{"formula": "MnAl2O4 (spinel, Fd-3m, Z = 8)", "source": "experimental", "volume of the unit cell [Å³]": 552.4}
{"formula": "Cs2TiBr6 (K2PtCl6 type, Fm-3m, 36 atoms per cell, X-ray powder diffraction)", "source": "experimental", "volume of the unit cell [Å³]": 1211}
{"formula": "Rb9O2 (P21/m, 22 atoms per cell, diffraction)", "source": "experimental", "volume of the unit cell [Å³]": 1325}
{"formula": "DyGe2Pt (Immm, Z = 8, diffraction)", "source": "experimental", "volume of the unit cell [Å³]": 612.1}